Task: estimate the DFT-PBEsol result for BaCaAgAuBi2 (C2/m).
Answer: atomic volume 28.4 Å^3/atom

Q: What does MACE-MPA-0 (machine-learned potential) give for Sn$_5$Ge$_2$Si$_3$ (Imm2, No. 44)?
A: The atomic volume is 27.9 Å^3/atom.

Q: What does DFT-PBEsol give for Ag$_2$Au (I4/mmm, No. 139)?
A: The atomic volume is 16.7 Å^3/atom.

Task: estimate the rev-vdW-DF2 result for Ga$_4$TeSe$_3$ (P6$_3$mc, No. 186).
Answer: atomic volume 26.3 Å^3/atom

Q: What does PET-OMat-S (machine-learned potential) give for Cd$_3$ZnS$_4$ (Amm2, No. 38)?
A: The atomic volume is 24.6 Å^3/atom.

Q: What does DFT-r2SCAN give for Mn$_2$Al$_5$ (P6$_3$/mmc, No. 194)?
A: The atomic volume is 14.6 Å^3/atom.

Q: What does r2SCAN+rVV10 give for Sn2GeO4 (Pc)?
A: The atomic volume is 15.9 Å^3/atom.

Q: What does DFT-PBEsol give for zircon-type lutetium orthovanadate (biaxially strained by +1.6% in the (001) plane)?
A: The atomic volume is 12.9 Å^3/atom.
As measured, unstrained LuVO4 (I41/amd) has a volume of 12.80 Å³/atom (298 K, diffraction).

Q: What does MACE-MPA-0 (machine-learned potential) give for In$_4$AlPSb$_4$ (Imm2, No. 44)?
A: The atomic volume is 32.3 Å^3/atom.

Q: What does r2SCAN+D3(BJ)+SOC give for K$_5$CuSbAs (R3m, No. 160)?
A: The atomic volume is 32.2 Å^3/atom.

Q: What does DFT-r2SCAN give for VMnRh$_4$Ga$_2$ (P4/mmm, No. 123)?
A: The atomic volume is 13.7 Å^3/atom.

Q: What does DFT-r2SCAN give for HfZrTiNi4AsP3 (Pm)?
A: The atomic volume is 14.3 Å^3/atom.

Task: estimate the DFT-r2SCAN result for BaV$_2$TeO$_8$ (P2$_1$/c, No. 14).
Answer: atomic volume 15.1 Å^3/atom
Experimentally, it has a volume of 15.06 Å³/atom (293 K, diffraction).

Q: What does DFT-PBEsol give for La$_4$Ag$_3$Zn (P4/mmm, No. 123) (under an applied pressure of 2 GPa)?
A: The atomic volume is 25.2 Å^3/atom.

Q: What does DFT-r2SCAN give for Ca$_2$ScVO$_6$ (P2$_1$/c, No. 14)?
A: The atomic volume is 11.4 Å^3/atom.

Task: estimate the DFT-r2SCAN result for PtGa (P6$_3$/mmc, No. 194).
Answer: atomic volume 16.9 Å^3/atom

Q: What does DFT-PBEsol give for TiWAs2 (P-6m2)?
A: The atomic volume is 16.0 Å^3/atom.

Task: estimate the PET-OMat-S (machine-learned potential) result for Rh$_2$Pt$_5$ (C2/m, No. 12).
Answer: atomic volume 15.2 Å^3/atom

Q: What does r2SCAN+rVV10 give for SrAcIn$_4$Bi$_4$ (P$\bar{3}$m1, No. 164)?
A: The atomic volume is 36.5 Å^3/atom.

Q: What does PET-OMat-S (machine-learned potential) give for TaNb$_2$VC$_4$ (P3m1, No. 156)?
A: The atomic volume is 12.5 Å^3/atom.

Task: estimate the DFT-HSE06 result for Zr2In (P63/mmc).
Answer: atomic volume 22.3 Å^3/atom

Task: estimate the DFT-r2SCAN result for chromatite (calcium chromate).
Answer: atomic volume 13.6 Å^3/atom
Experimentally, it has a volume of 13.89 Å³/atom (diffraction).

Q: What does r2SCAN+rVV10 give for hexagonal titanium diboride (-0.75% axial strain in the [11$\bar{2}$0] direction)?
A: The atomic volume is 8.5 Å^3/atom.
Experiment gives unstrained TiB2 (P6/mmm) a volume of 8.55 Å³/atom (diffraction).

Task: estimate the DFT-r2SCAN result for zirconia (P6$_2$22, No. 180) (without spin polarization).
Answer: atomic volume 25.3 Å^3/atom
When ZrO2 (P21/c) is measured, the volume is 11.74 Å³/atom (diffraction).